DFT results

| Crystal | Space group | System | Method | Cell volume per atom [Å³ per atom] | experiment |
|---|---|---|---|---|---|
| LuHgSn | F-43m | - | PBEsol | 26.0 | - |
| Rb2Sn2O3 | R-3m | - | r²SCAN+rVV10 | 22.6 | volume = 23.07 Å³/atom (diffraction) |
| CaIn2O4 | Fd-3m | - | r²SCAN+rVV10 | 14.2 | - |
| α-AlH3 | - | - | LDA | 7.8 | AlH3 (Pnnm): volume = 9.52 Å³/atom (293 K, diffraction) |
| Rb2Li2TiTe4 | P42/mcm | - | r²SCAN+rVV10 | 33.8 | - |
| TiP-type ZrAs | P63/mmc | +1% biaxial strain in the (0001) plane | PBEsol | 20.1 | unstrained ZrAs (P63/mmc): volume = 20.16 Å³/atom (diffraction) |
| PbHgS2 | P3m1 | - | HSE06+D3 | 25.6 | - |
| AgAl3 | P4/mmm | - | PET-OMAD-S (machine-learned potential) | 16.1 | - |
| C | Fd-3m | - | PBEsol | 5.6 | volume = 5.67 Å³/atom (323 K, diffraction) |
| dolomite CaMgC2O6 | R-3 | at 4 GPa | PBEsol | 10.2 | CaMgC2O6 (R-3) at ambient pressure: volume = 10.67 Å³/atom (297 K, diffraction) |
| SrPtH3 | I4/mcm | - | r2SCAN | 11.8 | - |
| SrIr2SiP | I4mm | - | PBEsol | 17.0 | - |